The first ionization energy of platinum is 864 kJ/mol. The first ionization energy of silver is 731 kJ/mol. The first ionization energy of europium is 547 kJ/mol. The measured first ionization energy of fluorine is 1681 kJ/mol. The first ionization energy of yttrium is 600 kJ/mol. The first ionization energy of lanthanum is 538 kJ/mol. The first ionization energy of holmium is 581 kJ/mol. In the gas phase, nitrogen has a first ionization energy of 1402 kJ/mol as a free atom. Arsenic's first ionization energy is 944 kJ/mol. For molybdenum, the first ionization energy is 684 kJ/mol.